DFT results

proton-ordered ice Ic (water) by r2SCAN -> total magnetic moment per atom 0.00 Bohr magnetons per atom
CsPaSe₃ (Pm3̄m) by r2SCAN+rVV10 -> total magnetic moment per atom 0.00 Bohr magnetons per atom
copper(II) selenide (F4̄3m) by r2SCAN+rVV10 -> total magnetic moment per atom 0.00 Bohr magnetons per atom
Lu₂NiMnO₆ (R3) by r2SCAN+U -> total magnetic moment per atom 0.50 Bohr magnetons per atom [measured: Lu2NiMnO6 (P21/c): saturation moment per atom 0.52 μB (2.5 K, magnetometry)]
potassium nickel trichloride (P6₃/mmc) by r2SCAN+rVV10 -> total magnetic moment per atom 0.00 Bohr magnetons per atom
CaRhGe₂ (Cmcm) by r2SCAN -> total magnetic moment per atom 0.00 Bohr magnetons per atom
NaGdF4 (P3) by r2SCAN+rVV10 -> total magnetic moment per atom 0.39 Bohr magnetons per atom
CaAlOsO5 (C2/c) by r2SCAN+rVV10 -> total magnetic moment per atom 0.00 Bohr magnetons per atom
Ra₂BaF₆ (P3̄m1) by r2SCAN -> total magnetic moment per atom 0.00 Bohr magnetons per atom
Ni₅Al₄Sn (P4/mmm) by PBEsol -> total magnetic moment per atom 0.00 Bohr magnetons per atom
Ba3Pt2 (P4/mbm) by r2SCAN -> total magnetic moment per atom 0.00 Bohr magnetons per atom
BaAg₂Bi₂ (I4/mmm) by r2SCAN -> total magnetic moment per atom 0.00 Bohr magnetons per atom
boron carbide (Cm) by r2SCAN+rVV10 -> total magnetic moment per atom 0.00 Bohr magnetons per atom
CoVO4 (Fmm2) by r2SCAN (remark: the magnetic order is undecided) -> total magnetic moment per atom 0.03 Bohr magnetons per atom
Sr2Fe3O8 (P-1) by r2SCAN -> total magnetic moment per atom 0.00 Bohr magnetons per atom
LuAcO3 (Imma) by HSE06 -> total magnetic moment per atom 0.00 Bohr magnetons per atom
GdCoC (P42/mmc) by r2SCAN -> total magnetic moment per atom 0.00 Bohr magnetons per atom
perovskite strontium hafnium sulfide (Pnma) by r2SCAN+rVV10 -> total magnetic moment per atom 0.00 Bohr magnetons per atom
Hg₃Tl₄ (I4̄3d) by r2SCAN+rVV10 -> total magnetic moment per atom 0.00 Bohr magnetons per atom
MoIBr₃ (P2₁/m) by r2SCAN+rVV10 -> total magnetic moment per atom 0.00 Bohr magnetons per atom
Pb2SnGeTe4 (R-3m) by r2SCAN+rVV10 -> total magnetic moment per atom 0.00 Bohr magnetons per atom
LiCa (Pm3̄m) by r2SCAN -> total magnetic moment per atom 0.00 Bohr magnetons per atom
CsTaNbS₄ (Pm) by r2SCAN -> total magnetic moment per atom 0.00 Bohr magnetons per atom
La2Ga2P (R-3m) by r2SCAN+rVV10 -> total magnetic moment per atom 0.00 Bohr magnetons per atom